Benchmark for alpha-As

Debye temperature. Calculations give 305.3 K with PBEsol, 265 K with r2SCAN+rVV10 and 294.6 K with PET-OMAD-S (machine-learned potential). Measurements give 282 K (calorimetric, crystalline), 280 K, 275 K (rhombohedral, 298 K, calorimetric) and 285 K (approximate value).

Bulk modulus. Calculations give 37.4 GPa with rev-vdW-DF2, Reuss's bound, as under hydrostatic pressure, 22 GPa with r2SCAN+D4, Reuss's bound, as under hydrostatic pressure, 57 GPa with HSE06+D3, Reuss's bound, as under hydrostatic pressure, 43 GPa with r2SCAN+rVV10, 61.7 GPa with LDA, 40.6 GPa with optB86b-vdW, Reuss's bound, as under hydrostatic pressure, 55.9 GPa with PBE+D3, 63.6 GPa with revPBE+D3, 38.35 GPa with PBE, 49.5 GPa with PBE+D3, Reuss's bound, as under hydrostatic pressure, 32.3 GPa with rVV10, Reuss's bound, as under hydrostatic pressure, 41.6 GPa with rVV10, 56.54 GPa with PBEsol and 47.11 GPa with PET-OMat-S (machine-learned potential). Experiment gives 63.1 GPa (298 K) and 41.2 GPa (single crystal, single-crystal X-ray diffraction in helium at room temperature).

Highest zone-center phonon (calculated without LO-TO splitting). Calculations give 229.4 cm⁻¹ with PBEsol, 235.1 cm⁻¹ with SevenNet-l3i5+D3(BJ) (machine-learned potential), 228.5 cm⁻¹ with PBEsol+D3(BJ), 238.4 cm⁻¹ with PBE+D3(BJ), 249.3 cm⁻¹ with PET-OMat-S+D3(BJ) (machine-learned potential), 243.5 cm⁻¹ with PBE, 261 cm⁻¹ with r2SCAN+rVV10, 236.4 cm⁻¹ with LDA, 231.7 cm⁻¹ with PET-OMAD-S (machine-learned potential), 244.3 cm⁻¹ with rVV10, 260.5 cm⁻¹ with r2SCAN+D3(BJ), 237.9 cm⁻¹ with PBE+D4, 242.2 cm⁻¹ with vdW-DF3-opt2 and 265.1 cm⁻¹ with HSE06+D3(BJ). Measurements give 256 cm⁻¹ (at room temperature, by Raman spectroscopy, on a single crystal) and 257 cm⁻¹ (A7, A1g mode, approximate, Raman spectroscopy).

Heat capacity at 300 K. Calculations give 24.01 J/(K mol As) with PBEsol and 24.55 J/(K mol As) with PET-OMAD-S (machine-learned potential). In the lab it is 5.9 cal/(mol K) (heat capacity, α grey, 298 K).

Lattice constant c. Calculations give 10.75 Å with PBE, 10.67 Å with r2SCAN+D3, 10.54 Å with vdW-DF3-opt2, 11 Å with optB88-vdW, 10.1 Å with PBE+D3(BJ), 10.33 Å with OFR2, 10.75 Å with r2SCAN+rVV10, 9.996 Å with LDA, 10.04 Å with HSE06+D3, 10.28 Å with MS2, 10.86 Å with r2SCAN+D4, 10.16 Å with AM05, 10.09 Å with PBEsol and 10.42 Å with revTPSS. Measurements give 10.55 Å (α (A7), hexagonal axes).

Volume. Calculations give 20.09 Å³/atom with revPBE+D3, 23.81 Å³/atom with rVV10, 20.14 Å³/atom with HSE06+D3, 21.98 Å³/atom with rev-vdW-DF2, 21.73 Å³/atom with MACE-MPA-0+D3(BJ) (machine-learned potential), 22.6 Å³/atom with PBE, 20.42 Å³/atom with LDA, 19.85 Å³/atom with PBEsol+D3(BJ), 20.15 Å³/atom with HSE06+D3(BJ), 23.43 Å³/atom with SevenNet-l3i5 (machine-learned potential), 22 Å³/atom with vdW-DF3-opt2, 21.61 Å³/atom with r2SCAN+D3(BJ), 21.43 Å³/atom with revTPSS and 20.86 Å³/atom with PBEsol. Experiment gives 21.53 Å³/atom (diffraction), 21.52 Å³/atom (299 K, diffraction), 21.30 Å³/atom (4 K, diffraction) and 21.33 Å³/atom (78 K, diffraction).